Computed values

Compound  Space group  Theory  B_0 [GPa]  expt.
Ti2VAl  P4/mmm  DFT-r2SCAN  126  -
ScZrTi  P-3m1  DFT-r2SCAN  83  -
ordered Sc0.25Al0.75N  Cm  DFT-r2SCAN  187  -
Ta5Al3B  P63/mcm  DFT-r2SCAN  195  -
Y2GaSe  Cmcm  DFT-r2SCAN  78  -
Na2Co2(C2O4)3·2H2O  P21/c  r2SCAN+U+rVV10  34  -
Mg2MnVN4  Pmn21  DFT-r2SCAN  135  -
Ta3W  P4/mmm  PET-OMAD-S (machine-learned potential)  199  -
UAsSe  P4/nmm  DFT-r2SCAN  83  bulk modulus = 99 GPa
Mn3Fe  Immm  DFT-r2SCAN  91  -
Ti4O  Cmce  DFT-r2SCAN  149  -
Pb3Zn3Te5Se  Cm  r2SCAN+rVV10  24  -
RuIr2ZnGa2SnGe  Pnn2  DFT-r2SCAN  155  -
Ni5VO4(BO3)2  Pmc21  r2SCAN+U  190  -
Ag2ZnSiTe4  I-4  DFT-r2SCAN  47  -
Cs2K2B10O17  C2/c  DFT-r2SCAN  34  -
Ni2Al2Si  P-3m1  DFT-r2SCAN  164  -
Al2SiGeO6  P31m  DFT-PBEsol  144  -
YMgPdAu  F-43m  DFT-r2SCAN  94  -
trippkeite CuAs2O4  -  r2SCAN, Reuss's bound, as under hydrostatic pressure  30  -
MgRh3In2  P4/mmm  DFT-r2SCAN  155  -
LaTh2Si6  I41/amd  DFT-r2SCAN  100  -
Ba2B2O5  P21/c  DFT-r2SCAN  62  -
Mo2MnVPt4  Cmmm  SevenNet-l3i5 (machine-learned potential)  236  -
Ta2Fe3Ir  P63/mmc  DFT-r2SCAN  210  -
alpha-MnC2O4·2H2O  -  r2SCAN+U+rVV10  32  -
Y3InSe2  Immm  r2SCAN+rVV10  71  -
Lu2Si2O7  P21/c  DFT-r2SCAN  153  -
HfTaAl4  F-43m  DFT-r2SCAN  143  -
ZrScGa4  P6/mmm  DFT-PBEsol  105  -
Mg6Ga3Si2Ge  C2  PET-OMat-S (machine-learned potential)  54  -
monoclinic Cu6Sn5  -  RPBE  72  bulk modulus = 84.4 GPa (ultrasonic pulse-echo)